Calculated properties

Cd<sub>5</sub>STe<sub>5</sub>Zn [P3m1] was studied in PET-OMat-S+D3(BJ) (machine-learned potential) (remark: without LO-TO splitting), where its top optical phonon equals 270 cm⁻¹. La<sub>4</sub>Se<sub>3</sub>Sn [I4/mmm] was studied in r²SCAN (remark: without LO-TO splitting), where its top optical phonon equals 171 cm⁻¹. Ag<sub>4</sub>GaInZn<sub>2</sub> [Cmmm] (under uniaxial strain of -0.75% in the [001] direction) was studied in HSE (remark: without LO-TO splitting), where its top optical phonon equals 163 cm⁻¹. AuCa<sub>2</sub>Ga<sub>3</sub> [Cm] was studied in GGA-PBEsol (remark: without LO-TO splitting), where its top optical phonon equals 213 cm⁻¹. NV<sub>2</sub>Zr [P4/nmm] was studied in GGA-PBEsol (remark: without LO-TO splitting), where its top optical phonon equals 544 cm⁻¹. Within HSE, Re3Si4 [I4/mmm] (remark: without LO-TO splitting) is found to have a top optical phonon of 445 cm⁻¹. Within LDA, Bi<sub>2</sub>LuY [P4/mmm] (constrained to the YUBi<sub>2</sub> lattice) (remark: without LO-TO splitting) is found to have a top optical phonon of 157 cm⁻¹. orthorhombic Br<sub>3</sub>CsPb [Pnma] was studied in GGA-PBEsol (remark: without LO-TO splitting), where its top optical phonon equals 145 cm⁻¹. Within GGA-PBEsol, Hf2SiGeO8 [I-4m2] (remark: without LO-TO splitting) is found to have a top optical phonon of 968 cm⁻¹. MoSnW [I4/mmm] was studied in GGA-PBEsol (remark: without LO-TO splitting), where its top optical phonon equals 250 cm⁻¹. Within r2SCAN+D4, Ba2ZnH6 [P-3m1] (+2.4% biaxial strain in the (0001) plane, other dimensions held) (remark: without LO-TO splitting) is found to have a top optical phonon of 1198 cm⁻¹. Within r²SCAN, GeNa<sub>5</sub>P<sub>3</sub> [P2<sub>1</sub>/c] (remark: without LO-TO splitting) is found to have a top optical phonon of 343 cm⁻¹. InIrMgZr [F-43m] was studied in CAM-B3LYP (remark: without LO-TO splitting), where its top optical phonon equals 292 cm⁻¹. Heusler Co<sub>2</sub>FeSi (under uniaxial strain of -3.6% in the [001] direction) was studied in r²SCAN (remark: without LO-TO splitting), where its top optical phonon equals 349 cm⁻¹. Within r²SCAN, Gd2ZnTiO6 [P21/c] (remark: without LO-TO splitting) is found to have a top optical phonon of 689 cm⁻¹. InRh<sub>7</sub> [Fm-3m] was studied in PET-OMat-S (machine-learned potential) (remark: without LO-TO splitting), where its top optical phonon equals 247 cm⁻¹. Within r2SCAN+rVV10, BiS<sub>3</sub>Sb [Pnma] (remark: without LO-TO splitting) is found to have a top optical phonon of 311 cm⁻¹. C8H18ClLiN2O4 [Fdd2] was studied in r2SCAN+rVV10 (remark: without LO-TO splitting), where its top optical phonon equals 3163 cm⁻¹. Within r²SCAN, beta-Ge<sub>3</sub>N<sub>4</sub> (remark: without LO-TO splitting) is found to have a top optical phonon of 914 cm⁻¹. When Ge3N4 (Fd-3m) is measured, the highest zone-centre phonon is 854 cm⁻¹ (polycrystal, Raman). D022 Al<sub>3</sub>V was studied in HISS (remark: without LO-TO splitting), where its top optical phonon equals 410 cm⁻¹. CuF<sub>2</sub>La<sub>2</sub>N<sub>2</sub> [I4/mmm] was studied in r²SCAN (remark: without LO-TO splitting), where its top optical phonon equals 500 cm⁻¹. Within LDA, Cd<sub>2</sub>HgS<sub>2</sub>Se [R3m] (remark: without LO-TO splitting) is found to have a top optical phonon of 289 cm⁻¹. Within HSE, N<sub>3</sub>Sc<sub>2</sub>Zr [Immm] (under uniaxial strain of -1.5% in the [010] direction) (remark: without LO-TO splitting) is found to have a top optical phonon of 558 cm⁻¹. Within PET-OMAD-S (machine-learned potential), In<sub>2</sub>Te<sub>5</sub> [I4/m] ((001) biaxial strain, ε = -3%) (remark: without LO-TO splitting) is found to have a top optical phonon of 191 cm⁻¹.